formula & space group & system & method & thermodynamic driving force for aqueous decomposition at pH 7 and a potential of 1.23 V [eV per atom] & dissolved plus gaseous atom fraction on an O- and H-free basis (pH = 7, E = 1.23 V) [%] & volume ratio of oxygen-containing solid products to the parent phase at pH 7 and 1.23 V \\
\hline
Ga4GeSb2Te & I-42m & pH: 7 & a Pourbaix diagram (r2SCAN+rVV10, with tabulated energies of ions and oxides) & 4.81 & 12 & 1.0 \\
NaI3O8 & P-4 & pH: 7 & a Pourbaix diagram (r2SCAN, with tabulated energies of ions and oxides) & 0.15 & 100 & 0.0 \\
Cd₃₁TcTe₂₄Se₈ & #35 & pH: 7 & a Pourbaix diagram (r2SCAN+rVV10, with tabulated energies of ions and oxides) & 2.73 & 35 & 0.6 \\